Computed values

[r2SCAN meta-GGA] ZrNi9Al2 [P4/mmm]: net magnetic moment μ = 0.13 Bohr magnetons per atom
[r2SCAN meta-GGA] Sr2Ga5Sn [Cmcm]: formation energy per atom = -0.48 eV per atom
[r2SCAN meta-GGA] Mg3NiRh2In3 [P-62m]: small-sphere absorption in water over the 400–700 nm range = 20 μm²/μm³, small-sphere absorption in water over the 700–1350 nm range = 4.5 μm²/μm³
[r2SCAN meta-GGA] W2Ir5Pd [Amm2]: total DOS at the Fermi energy calculated with SOC = 0.58 per eV per atom
[r2SCAN meta-GGA] amorphous La0.56Ba0.44O1.28 (remark: a learned potential made the glass): static dielectric constant = 22.146
[r2SCAN meta-GGA] BaCu2F7 [C2/c]: mass density = 5.19 g/cm³
[rVV10] Tl3OCl [C2/m]: lowest ω_opt(Γ) (< 0 if imaginary) = 21.42 cm⁻¹
[r2SCAN+rVV10] C12H8FeN10 [C2/m]: energy spacing of the two uppermost valence bands = 0.18 eV
[r2SCAN meta-GGA] Pd4GaTh2O3 [I4/mmm]: shear modulus μ = 55 GPa, modulus of elasticity = 148 GPa
[r2SCAN meta-GGA] La4Au2O [Cmce]: R at λ = 450 nm = 47 %, R at λ = 550 nm = 56 %, R at λ = 633 nm = 58 %, R at λ = 650 nm = 58 %
[r2SCAN + SOC] Sn2Sb2Te4S [P-3m1], holes in the valence band (remark: The undoped crystal's own electrons and holes change the coefficient by 10 μV/K or more up to 10¹⁸ per cm³ at 300 K, up to 10¹⁹ at 600 K and up to 10²⁰ at 900 K, and the second set's often at heavier doping and lower temperature too. Those values hang on the gap, and on giving electrons and holes the same relaxation time. r2SCAN usually makes a gap too narrow. HSE06 gives these bands a gap of 0.11 eV): Seebeck coefficient at 900 K and a carrier concentration of 1e+18 cm⁻³ = 59 μV K⁻¹, Seebeck coefficient at 900 K and a carrier concentration of 1e+19 cm⁻³ = 125 μV K⁻¹, Seebeck coefficient at 900 K and a carrier concentration of 1e+20 cm⁻³ = 224 μV K⁻¹, Seebeck coefficient at 900 K and a carrier concentration of 1e+21 cm⁻³ = 89 μV K⁻¹
[r2SCAN+rVV10 with HSE06 band edges] bcc Ta(110) deposited on monoclinic Y2MoO6(010) (remark: this method failed a lab check: a barrier's change between two metals on one substrate): n-type Schottky barrier height = 0.368 eV, p-type Schottky barrier height = 2.96 eV
[HSE06 + SOC] lanthanum scandate [R-3c], electron carriers: maximum PF/τ at 300 K = 8.4 ×10¹⁰ W/(m K² s), maximum PF/τ at 600 K = 27 ×10¹⁰ W/(m K² s), maximum PF/τ at 900 K = 46 ×10¹⁰ W/(m K² s)
[r2SCAN+U] MgMn3CrO8 [C2/m]: absolute value of eQV_zz/h at the chromium nucleus = 3.20 MHz, highest nuclear quadrupole resonance frequency of chromium = 1.66 MHz
[r2SCAN meta-GGA] RhCu2Al3 [P-3m1]: formation energy per atom = -0.57 eV per atom
[DFT-LDA] D019 Fe3Ge: density of electronic states g(E) within roughly 0.4 eV on either side of the Fermi level = 0.956 states/eV per atom, degree of spin polarisation around EF = -26.68 %, maximum local spin moment = 2.056 μ_B [experiment: ordered moment 2 μB (hexagonal kagome, Mn3Sn type, for Fe)]